AgVS2O8 (space group #12)
functional: r2SCAN+U
minimum S–O interatomic distance: 1.44 angstrom
minimum V–O interatomic distance: 2.01 angstrom
minimum Ag–O interatomic distance: 2.38 angstrom

Cu2ZnSnS4 (space group P-42m)
functional: r2SCAN
electron DOS mass m_de: 0.31 mₑ
effective density of states at the conduction band edge at room temperature: 4.3e+18 per cm³
E_CB2 − E_CB1: 1.79 eV
m_h*: 0.76 mₑ
hole DOS mass m_dh: 1.6 mₑ
effective density of states in the valence band at room temperature: 4.9e+19 per cm³

ULi6O6 (space group #166), uniaxial strain ∥ [1-100]: +2%
functional: BEEF-vdW
volume per atom: 12 Å3/atom
lab value: unstrained ULi6O6 (R-3m): volume = 11.35 Å³/atom (diffraction)

FeLiP3O9 (space group #19)
functional: r2SCAN+U
bulk/shear modulus ratio: 1.93
P-wave velocity V_P: 6.44 km s⁻¹
transverse wave speed c_T: 3.57 km s⁻¹
mean acoustic wave velocity: 3.97 km s⁻¹
Θ_D: 527 K
minimum lattice thermal conductivity κ_min: 1.5 W/(m K)

amorphous B-C (45 at.% C, balance B, 1.719 g/cc)
functional: r2SCAN+rVV10
remark: a learned potential made the glass
Young's modulus: 160.072 GPa
CN_avg: 3.803
bond length (mean): 1.630 angstrom
formation energy E_f: 0.424 eV atom⁻¹
pressure P: -4.061 GPa

InAuPdTi (space group #216)
functional: r2SCAN
per-atom electron population of the occupied In(5s) states: 1.2
barycentre of the filled part of the In 5s band referenced to the Fermi energy: -6.67 eV
per-atom electron population of the occupied In(5p) states: 2.6
barycentre of the filled part of the In 5p band referenced to the Fermi energy: -3.51 eV

L21 FeCo2Ge
functional: r2SCAN
dω_max/dP: 2.6 cm-1/GPa
mode Grüneisen parameter γ of the highest optical phonon: 2.18
minimum mode Grüneisen parameter for frequencies at or above 50 cm-1: 2.0
bulk modulus B: 210 GPa

Cu2Sb-type AlMnGe, calculated at 300 K
functional: r2SCAN
cubic anharmonicity of the forces at classical thermal amplitudes as a percentage of the harmonic term: 16
four-phonon scattering as a percentage of all scattering of heat-carrying phonons: 5
wave-like tunneling share of κ_L in percent: 1

Ag2NaRbSe2 (space group #164)
functional: PET-MAD-S 1.6 (machine-learned potential)
lowest optical phonon frequency at Γ (imaginary shown as negative): 29.44 cm^-1

Ti2Zr5N7 (space group #139)
functional: HSE06
average DOS within approximately ±0.4 eV of the Fermi level: 0.318 states/eV per atom
Voigt–Reuss–Hill shear modulus: 171.4 GPa
Hill-averaged Young's modulus: 425.2 GPa
single-crystal elastic constant C11: 497.5 GPa
single-crystal elastic constant C12: 209.5 GPa
single-crystal elastic constant C13: 122.6 GPa

NpMnBr6 (space group #148)
functional: r2SCAN+U
unsigned quadrupole coupling constant (QCC) of Br: 142 MHz
highest-frequency Br NQR line: 72.9 MHz

CH10AlFN2O6P2 (space group #63), magnesium substitutional on aluminum
functional: r2SCAN+rVV10 with HSE06 band edges
remark: further charges may be stable
(0/−) level relative to the valence band maximum: 2.15 eV
(0/−) level's depth below the conduction band minimum: 5.18 eV

Ga4InI5 (space group #71)
functional: HSE06
computed bandgap: 1.6 eV

Zn3SbI3 (space group #6)
functional: r2SCAN+rVV10
energy above hull (E_hull): 13 meV/atom
energy of cohesion: 2.18 eV atom⁻¹
theoretical density: 5.00 g/cc
formation energy E_f calculated with spin–orbit coupling (SOC): -0.425 eV atom⁻¹

Sn6RhBa2 (space group #164)
functional: r2SCAN
B_0: 39 GPa

AuP10(-111) slab (space group #2), terminated by Au2P over 2 P
functional: r2SCAN+rVV10
out-of-plane displacement of outer gold atoms (positive away from the slab centre): -0.44 angstrom
out-of-plane displacement of outer phosphorus atoms (positive away from the slab centre): 0.06 angstrom